amorphous Ge29Ga26Si14Te31 by r2SCAN with HSE06's shift (remark: a learned potential made the glass) → refractive index at 1550 nm 4.236
cubic Cs3TbF6 [Fm-3m, no. 225] by HSE06 (remark: 4f levels left out) → calculated least direct gap 7.75 eV
monoclinic Pb6S5 [C2/m, no. 12] by HSE06 → calculated band gap 0.00 eV
triclinic Sr7CoRh8Te8O48 [P1, no. 1] by r2SCAN (remark: the magnetic order is undecided) → net moment 0.15 μB per atom
monoclinic GeSiS3 [P21/c, no. 14], holes by r2SCAN + spin-orbit coupling → Seebeck coefficient at 300 K (doping 1e+18 per cm³) 656 μV/K, Seebeck coefficient at 300 K (doping 1e+19 per cm³) 458 μV/K, Seebeck coefficient at 300 K (doping 1e+20 per cm³) 263 μV/K, Seebeck coefficient at 300 K (doping 1e+21 per cm³) 91 μV/K
tetragonal Cd2TeSe [P-4m2, no. 115], holes by r2SCAN + spin-orbit coupling (remark: The undoped crystal's own electrons and holes change the coefficient by 10 μV/K or more up to 10¹⁸ per cm³ at 900 K, and the second set's often at heavier doping and lower temperature too. Those values hang on the gap, and on giving electrons and holes the same relaxation time. r2SCAN usually makes a gap too narrow. HSE06 gives these bands a gap of 1.11 eV) → highest power factor over relaxation time (with a coefficient of at least 100 microvolt per K, 300 K) 5.8 ×10¹⁰ W/(m K² s)
KSr3Br7 [Cmcm] by r2SCAN+rVV10 shifted to the HSE06 gap → onset of direct absorption at 1 per μm 5.27 eV, calculated onset above band gap 0.31 eV, onset of direct absorption at 10 per μm 6.39 eV, direct absorption at 589 nm 0.00 per μm, efficiency of an ideal solar cell 0.5 μm thick by direct absorption 0.0 %
monoclinic Tl2CoBr2F2 [C2/m, no. 12] by r2SCAN+U+rVV10 → hole mass (along a) 0.64 m_e, hole mass (normal to the ab plane) 1.5 m_e, hole mass (along b) 1.6 m_e
Sc2CrAuC [P4/mmm] by r2SCAN → mean interband ε2 from 800 to 2500 nm 21
tetragonal Zn4SnSe5 [I4/mmm, no. 139] by PBEsol → lowest optical phonon at the zone centre (negative if imaginary) -32.12 cm⁻¹
monoclinic CaLaCrWO6 (10-1) surface [Pc, no. 7], terminated by a half layer of O over O, CaLaCrW, O, 2 O and 2 O, from the bulk band edges by HSE06 → surface electron affinity 2.62 eV
tetragonal Pd12In3Ga [P4/mmm, no. 123] by r2SCAN → calculated band gap 0.00 eV
orthorhombic TaNb12Pt3 [Pmmm, no. 47] by r2SCAN → elastic constant (C44) 73.5 GPa, elastic constant (C55) 76.2 GPa, elastic constant (C66) 73.6 GPa
MoP2O7 [Pa-3] by r2SCAN+U → volume 14.2 Å³ per atom [experimental value: volume 12.53 Å³/atom (diffraction)]
trigonal Y2Pt6B [P-3m1, no. 164] by r2SCAN → interband ε2 (3 eV) 23, interband ε2 (5 eV) 8.9
rhombohedral NbW2B6 [R-3m, no. 166] by PET-OMat-S (machine-learned potential) → energy of formation -0.28 eV per atom
monoclinic CaP5 [P21/m, no. 11] by r2SCAN → plasma frequency 2.16 eV, rms Fermi velocity 3.67 ×10⁵ m/s, resistivity times mean free path 40.1 ×10⁻¹⁶ Ω m², lowest plasma frequency 0.93 eV, highest plasma frequency 2.91 eV, resistivity times mean free path along best axis 22.2 ×10⁻¹⁶ Ω m²
cubic PtBe [Pm-3m, no. 221] by r2SCAN → interband ε2 (0.5 eV) 20, interband ε2 (0.75 eV) 27, interband ε2 (1 eV) 21, interband ε2 (1.25 eV) 18, interband ε2 (1.5 eV) 16, interband ε2 (2 eV) 15
rhombohedral Sr3Bi2O4Te2 [R-3m, no. 166] by r2SCAN+D3(BJ) (remark: without LO-TO splitting) → top optical phonon 408 cm⁻¹
monoclinic Sc2TiTe4 [C2/m, no. 12] by r2SCAN+rVV10 → sizes of spin moments (with spin-orbit coupling, Ti) 1.28 μB
Cu2CdSnSe2S2 [Fmm2], N on S's site, in the growth that favours it most by r2SCAN with HSE06 band edges → formation energy with Fermi level at valence band top (charge 0) 3.32 eV, formation energy with Fermi level at valence band top (charge -1) 3.37 eV
Sr2Au2Sb [Immm] by r2SCAN+rVV10 → plasma frequency 4.44 eV, rms Fermi velocity 7.17 ×10⁵ m/s, resistivity times mean free path 20.0 ×10⁻¹⁶ Ω m², lowest plasma frequency 2.96 eV, highest plasma frequency 5.61 eV, resistivity times mean free path along best axis 14.8 ×10⁻¹⁶ Ω m²
orthorhombic chromium vanadate [Cmcm, no. 63] by r2SCAN → energy of formation -2.50 eV per atom
monoclinic SrGa2UBr8 [P2/m, no. 10] by HSE06 → calculated least direct gap 2.14 eV